DFT results

Ge₅Si₂C (#35), neutral germanium interstitial (Geᵢ), 32-atom host supercell, chemical potentials taken from the elemental phases | PET-OMat-S (machine-learned potential) | formation energy 1.8 eV
BaIrGa₂ (#166), (112̄0) facet, slab thickness = 6.4 Å | DFT-r2SCAN | average DOS within approximately ±0.2 eV of the Fermi level 0.755 states/eV per atom
Ta4WV (P4/mmm) | DFT-PBEsol | volume per atom 17 Å³ per atom
TmNiB₄ (#55) | DFT-r2SCAN | reflectivity (450 nm) 38 % | reflectivity (550 nm) 37 % | reflectivity (633 nm) 42 % | reflectivity (650 nm) 42 %
corundum (Al₂O₃), hafnium-on-aluminum substitution paired with a zirconium-on-aluminum substitution (HfAl–ZrAl) | DFT-r2SCAN | binding energy of the complex (energy released on pairing) for Hf_Al⁺ + Zr_Al⁺ -> (Hf_Al–Zr_Al)²⁺ -0.31 eV | binding energy of the complex (energy released on pairing) for Hf_Al⁺ + Zr_Al⁰ -> (Hf_Al–Zr_Al)⁺ 0.83 eV | binding energy of the complex (energy released on pairing) for Hf_Al⁰ + Zr_Al⁰ -> (Hf_Al–Zr_Al)⁰ 1.72 eV | binding energy of the complex (energy released on pairing) for Hf_Al⁰ + Zr_Al⁻ -> (Hf_Al–Zr_Al)⁻ 2.31 eV | binding energy of the complex (energy released on pairing) for Hf_Al⁻ + Zr_Al⁻ -> (Hf_Al–Zr_Al)²⁻ 2.00 eV
TlCu2InCl6 (R-3), Ti substituting for In, 1 in 4 | DFT-PBEsol | total magnetization of the cell 1 μB | maximum spin magnetic moment on a single atom 0.844 μB
cristobalite-type GeO₂ (#92), lithium in an interstitial position (Liᵢ), Δμ at the growth limit of lowest defect ΔH_f | r2SCAN with HSE06 band edges (remark: further charges may be stable) | energy of formation for net charge +1 with the electron chemical potential at the VBM -3.47 eV
Tl₃Sc₂VSe₆ (#12) | r2SCAN+rVV10 | V local moment 1.91 μB
Hf2S3, (010) film, about 11 Å thick | DFT (LDA) | average DOS within approximately ±0.2 eV of the Fermi level 0.423 states/eV per atom
Ge₃SeS₂ (#11), (1 0 2̄) facet, outermost layer Ge, subsurface GeS, from the bulk band edges | DFT-HSE06 | surface EA 3.7 eV
Ni₄Rh₃Cu (#139) | DFT-r2SCAN | Ni local moment 0.95 μB | Cu local moment 0.15 μB
InGa2Se4 (Pm) | r2SCAN+D3(BJ) | Se-site bond distance averaged over the first neighbor shell 2.678 angstrom
Ca₂MgPd₂ (#71) | vdW-DF-cx (remark: doubtful: it includes the strain energy of another functional's geometry) | heat of formation -0.7 eV/atom
BaSr3Zr4O12 (Pm), holes | HSE06 + SOC | (PF/τ)_max (300 K) 25 ×10¹⁰ W/(m K² s) | (PF/τ)_max (600 K) 41 ×10¹⁰ W/(m K² s) | (PF/τ)_max (900 K) 47 ×10¹⁰ W/(m K² s)
NaErS₂ (#166), at 300 kelvin | DFT-r2SCAN | lattice thermal conductivity along the a axis within a single 100 nm grain 4.2 W m-1 K-1 | lattice thermal conductivity along the b axis within a single 100 nm grain 4.2 W m-1 K-1 | c-axis κ_ph within one 100 nm crystallite 1.1 W m-1 K-1
raspite (PbWO₄) | DFT-r2SCAN | volume per atom 15 Å³ per atom [experiment: volume 14.89 Å³/atom (diffraction)]
NbMoPt₁₄ (#123) | DFT-r2SCAN | plasma energy 4.44 eV | v_F,rms 3.79 ×10⁵ m/s | figure of merit ρ_0λ 10.9 ×10⁻¹⁶ Ω m² | lowest free-carrier plasma energy 2.89 eV | largest principal plasma frequency 5.04 eV | ρλ product along the best axis 8.95 ×10⁻¹⁶ Ω m²
FeOCl (#59), at the r2SCAN+U+rVV10 geometry | DFT-HSE06 | computed lowest direct bandgap 2.94 eV
orthorhombic SmCrO₃ | rev-vdW-DF2 | volume per atom 11 Å³ per atom [experiment: SmCrO3 (Pm-3m): volume 11.50 Å³/atom (diffraction)]
Ca₂Ti₃O₈ (#12), (1 1 0) facet, outermost layer O, subsurface O and CaTi | DFT-r2SCAN | O surface-atom displacement along the outward normal, referenced to the slab center -0.13 angstrom
La₃Co₄Sn₄ (#217) | DFT-r2SCAN | minimum Co–Sn interatomic distance 2.52 angstrom | minimum La–Sn interatomic distance 3.25 angstrom
Mg₂Zn₄Ga₃ (#2) | DFT-r2SCAN | elastic stiffness constant C11 130 GPa | elastic stiffness constant C12 42.4 GPa | elastic stiffness constant C13 41.3 GPa | elastic stiffness constant C22 92.6 GPa | elastic stiffness constant C23 60.9 GPa | elastic stiffness constant C33 106 GPa
gamma-Ag2WO4 (Fd-3m) | rev-vdW-DF2 | volume per atom 15 Å³ per atom
amorphous W₇₀C₃₀ | DFT-r2SCAN (remark: a learned potential made the glass) | specific heat capacity in the harmonic approximation at 100 K 0.0963 J/(g K) | specific heat capacity in the harmonic approximation at 150 K 0.121 J/(g K) | specific heat capacity in the harmonic approximation at 200 K 0.137 J/(g K) | specific heat capacity in the harmonic approximation at 250 K 0.149 J/(g K) | specific heat capacity in the harmonic approximation at 300 K 0.157 J/(g K) | specific heat capacity in the harmonic approximation at 400 K 0.168 J/(g K)